Simulation summary

Within r2SCAN + SOC, holes in Au2Bi in Fd-3m (remark: The undoped crystal's own electrons and holes change the coefficient by 10 μV/K or more up to 10²¹ per cm³ at 300 K, up to 10²¹ at 600 K and up to 10²¹ at 900 K, and the second set's often at heavier doping and lower temperature too. Those values, of which some even have their sign reversed, hang on the overlap, and on giving electrons and holes the same relaxation time. r2SCAN can close a real gap) is found to have a thermoelectric power (TEP) at 300 K with doping of 1e+18 per cubic centimetre of 0 μV/K, a thermoelectric power (TEP) at 300 K with doping of 1e+19 per cubic centimetre of 0 μV/K, a thermoelectric power (TEP) at 300 K with doping of 1e+20 per cubic centimetre of 0 μV/K and a thermoelectric power (TEP) at 300 K with doping of 1e+21 per cubic centimetre of 1 μV/K.
Within DFT-r2SCAN, CaFe₄As₃ in Pnma is found to have a cell volume per atom of 16.6 Å³/atom. When CaFe4As3 (Pnma) is measured, the volume is 16.00 Å³/atom (80 K, diffraction).
Within DFT-r2SCAN, Nb₂Ru₃Ir₃ in Pmmm is found to have an elastic shear modulus of 166 GPa, an E of 423 GPa, a Poisson ratio of 0.28, a crystallographic density D_x of 15.1 g/cc, an inverse volume compressibility of 314 GPa and a universal anisotropy index A^U of 0.94.
TiRh₂ in Cmmm was studied in DFT-r2SCAN, where its g(E_F) equals 0.67 per eV per atom.
Within DFT-r2SCAN, ScTi₃Ru₄ in Pmmm is found to have an elastic shear modulus of 104 GPa, an E of 268 GPa, a Poisson ratio of 0.29, a crystallographic density D_x of 8.28 g/cc, an inverse volume compressibility of 208 GPa and a universal anisotropy index A^U of 0.41.
CaPt₂Ga₂ in P4/nmm was studied in r2SCAN+rVV10, where its E_form equals -0.93 eV/atom.
Within r2SCAN+U, ZnNiO2 in R-3m is found to have a mean Zn on-site force constant of 139 N/m, a mean Ni on-site force constant of 196 N/m and a mean O on-site force constant of 152 N/m.
Al₄TiO₈ in C2/m was studied in DFT-r2SCAN, where its ∂E_g/∂p equals 12.4 meV/GPa, its theoretical band gap volume deformation potential equals -2.21 eV, its theoretical logarithmic volume derivative of the minimum direct bandgap equals -2.34 eV and its inverse volume compressibility equals 178 GPa.
Within DFT-r2SCAN, Y2IrPd in P4/mmm is found to have a mean atoms-in-molecules (AIM) basin volume for Y of 14.5 Å3, a mean atoms-in-molecules (AIM) basin volume for Ir of 28.5 Å3 and a mean atoms-in-molecules (AIM) basin volume for Pd of 24.7 Å3.
Within DFT-r2SCAN, NaHg₄ in I4/m is found to have a cell volume per atom of 25.1 Å³/atom.
Within r2SCAN+rVV10, AmOI in P4/nmm is found to have an I quadrupolar coupling constant C_Q (absolute value) of 79.9 MHz and a max. NQR freq. (I) of 24.0 MHz.
C7H8Cl3N in P21/c was studied in r2SCAN+rVV10, where its E_form equals -0.21 eV/atom.
AgAu6Ga2 in Amm2 was studied in DFT-r2SCAN, where its E_form equals -0.04 eV/atom.
Within DFT-HSE06, MnFe₃PtNi₃ in Cm (+2.4% [010]/[001] shear strain) (remark: not the ground state) is found to have an electronic density of states near the Fermi level (within about 0.2 eV) of 0.364 states/eV per atom, a spin polarisation in the vicinity of the Fermi level of -47.10 % and a largest local spin magnetic moment μ_spin of 3.872 μ_B.
Within DFT-r2SCAN, PtB in P-1 is found to have a Fermi-level DOS projected onto Pt 5d orbitals (per eV per Pt atom) of 0.17 and a Fermi-level DOS projected onto B 2p orbitals (per eV per B atom) of 0.17.
Ca₂AlGe in Amm2 was studied in DFT-r2SCAN, where its elastic shear modulus equals 35 GPa and its E equals 84 GPa.
the La₂OSeF₂ (10-14) surface in R-3m was studied in DFT-r2SCAN, where its surface energy per unit area equals 0.57 J m-2.
Within r2SCAN+rVV10 shifted to the HSE06 gap, OsSe₂ in C2/m is found to have a theoretical blueshift of the absorption onset from the bandgap of 0.17 eV, an E_onset (direct absorption, α = 10/μm) of 1.72 eV, a linear absorption coefficient (direct transitions, 589 nm) of 26 per μm and an ideal solar cell efficiency for a 0.5 μm thick absorber with direct absorption only of 27.2 %.
Within DFT-r2SCAN, Sc₂Au₆Zn in P4₂/mnm is found to have a nearest-neighbour Au–Zn distance of 2.70 Å and a nearest-neighbour Sc–Au distance of 2.83 Å.
Sc₈Co₂In in Imm2 was studied in DFT-r2SCAN, where its avg. Bader charge (Sc) equals 1.19 e, its avg. Bader charge (Co) equals -3.39 e and its avg. Bader charge (In) equals -2.72 e.
Within B1WC, In5Sb3S3 in Pmm2 is found to have a theoretical lowest direct bandgap of 0.612 eV and a median energy of optical excitations of 4.369 eV.
Within DFT-r2SCAN, c-BP is found to have a crystallographic density D_x of 2.98 g/cc, an energy above the convex hull of competing phases of -292 meV/atom and a cohesive energy of 5.26 eV/atom. Experimentally, it has a density of 2.9 g/cm³ (sphalerite, low-temperature form) and a cohesive energy of 5.04 eV per atom (heats of formation).
Within SevenNet-0 (machine-learned potential), BaLaZnNbO₆ in P1 is found to have a B_0 of 124 GPa.
Within r2SCAN + SOC, conduction-band electrons in BaSc₂(SeO₃)₄ in P-1 is found to have a thermoelectric power (TEP) at 900 K with doping of 1e+18 per cubic centimetre of -799 μV/K, a thermoelectric power (TEP) at 900 K with doping of 1e+19 per cubic centimetre of -600 μV/K, a thermoelectric power (TEP) at 900 K with doping of 1e+20 per cubic centimetre of -402 μV/K and a thermoelectric power (TEP) at 900 K with doping of 1e+21 per cubic centimetre of -205 μV/K.
Within DFT-r2SCAN, ScCrZn₄ in F-43m is found to have a Fermi-level DOS projected onto Sc 3d orbitals (per eV per Sc atom) of 0.47, a Fermi-level DOS projected onto Cr 3d orbitals (per eV per Cr atom) of 0.34 and a Fermi-level DOS projected onto Zn 3d orbitals (per eV per Zn atom) of 0.006.
A randomly mixed alloy of MgₓZn₁₋ₓSiN₂ (x = 0.625) in Pna2₁ was studied in DFT-r2SCAN, where its cell volume per atom equals 10.5 Å³/atom.
the PbHg₄Se₅ (1 0 0) surface in Imm2 (d_slab = 4.4 Å) was studied in DFT-HSE06, where its theoretical lowest direct bandgap equals 2.379 eV.
Ca₇HfN₆ in Ibam was studied in DFT-r2SCAN, where its n-type DOS effective mass equals 0.42 m₀, its effective DOS N_c (T = 300 K) equals 6.8e+18 cm⁻³, its energy offset of the second conduction band from the first equals 1.07 eV, its m_h* equals 2.2 m₀, its hole density-of-states effective mass equals 2.6 m₀ and its effective density of states for holes at T = 300 K equals 1e+20 cm⁻³.
LaAgAl₂ in R-3m was studied in DFT-r2SCAN, where its cell volume per atom equals 21.2 Å³/atom.
Sr₂YAg₅S₆ in C2/m was studied in DFT-r2SCAN, where its high-frequency dielectric constant equals 6.45, its ε_ion equals 8.06, its index of refraction equals 2.54, its optical anisotropy Δn equals 0.140, its optical reflectivity at photon energies below E_g equals 0.189 and its high-frequency polarizability α_∞ equals 47.7 Å³ per formula unit.
Within r2SCAN+U, WP₄O₁₂ in C2/c is found to have an electric field gradient (EFG) V_zz at tungsten nuclei of -17.4 ×10²¹ V/m² and an asymmetry parameter η of the W EFG tensor of 0.24.
The (101) surface of GeTe2 in I-42d (ending in half a plane of Te over Te and Ge) was studied in r2SCAN+rVV10, where its mean surface energy γ equals 0.33 J m-2 and its mean tensile surface stress τ (in-plane average) equals 0.4 N/m.